Computed values

C8H15AlN4O8P2 (P-1, #2) by r²SCAN+rVV10 => main component Vzz of the EFG tensor at Al 0.56 ×10²¹ V/m², η of the EFG at Al 0.78, abs(CQ) for Al 1.98 MHz, max. NQR freq. (Al) 0.543 MHz
columbite Nb2MgO6(110) slab, top layer O, then O and MgNb, from the bulk band edges by r2SCAN => surface electron affinity χ 3.3 eV
Al3PdNb2 (P63/mmc, #194) by r2SCAN => color coordinate L* 79, a* value -1, color parameter b* 2, CIELAB chroma 3
3R-GaCuO2 by PET-OMat-S (machine-learned potential) => mean atomic volume 11 A^3/atom [experiment: volume = 11.32 Å³/atom (diffraction)]
Hf2CaTeO8 (Cmmm, #65) by r2SCAN => energy separation ΔE to the next valence band 0.35 eV
weberite Pb2Sb2O7 (Ima2, #46), conduction electrons by r²SCAN + SOC => Seebeck coefficient α for a doping density of 1e+18/cm³ at room temperature -507 μV/K, Seebeck coefficient α for a doping density of 1e+19/cm³ at room temperature -314 μV/K, Seebeck coefficient α for a doping density of 1e+20/cm³ at room temperature -144 μV/K, Seebeck coefficient α for a doping density of 1e+21/cm³ at room temperature -40 μV/K
MnVSbO6 (Pbcn) by r²SCAN+U => rms vibrational amplitude of manganese along a single axis at T = 298 K 0.076 Å, rms vibrational amplitude of vanadium along a single axis at T = 298 K 0.060 Å, rms vibrational amplitude of antimony along a single axis at T = 298 K 0.054 Å, rms vibrational amplitude of oxygen along a single axis at T = 298 K 0.076 Å
Au5Ir (C2/m, #12) by PET-OMat-S (machine-learned potential) => mean atomic volume 17 A^3/atom
CoSc4Ge8 (Pmm2, #25) by r2SCAN => occupation n_4p per Ge atom 2.8, barycentre of the filled part of the Ge 4p band referenced to the Fermi energy -3.27 eV
Sc4Te3S4 (C2/m, #12) by PET-OMat-S (machine-learned potential) => Hill-averaged shear modulus GH 20.64 GPa, Young's modulus (Voigt–Reuss–Hill average) 54.82 GPa, ν (Hill average) 0.328, longitudinal sound speed in the polycrystalline material 4.304 km s⁻¹, S-wave velocity of the polycrystalline material 2.177 km s⁻¹, ΘD (elastic) 252.1 K
Ni2BaSbAs (P4/nmm, #129) by r2SCAN => interband part of Im ε(ω) at a photon energy of 3 eV 7.9, interband part of Im ε(ω) at a photon energy of 5 eV 6.6
Zr3MgC (Pm-3m, #221) by r2SCAN => mass density 5.30 g/cm^3, ΔE vs. competing phases 47 meV atom⁻¹, cohesive energy per atom 5.69 eV per atom, total density of states (TDOS) at EF 0.48 per eV per atom
YCoGa3Ge (I4mm) by r2SCAN => mean atomic volume 17 A^3/atom
NiPt2 (C2/m, #12) by SevenNet-0 (machine-learned potential) => heat of formation -0.1 eV per atom
Ti8FeCu3 (P4/mmm) by r2SCAN => ε′(633 nm) -0.41, ε2 at 633 nm 32
AgLa2CsS4 (Cmcm, #63) by r²SCAN+rVV10 => main component Vzz of the EFG tensor at Cs -2.74 ×10²¹ V/m², η of the EFG at Cs 0.29, abs(CQ) for Cs 0.227 MHz, max. NQR freq. (Cs) 0.048 MHz, main component Vzz of the EFG tensor at Ag -3.92 ×10²¹ V/m², η of the EFG at Ag 0.00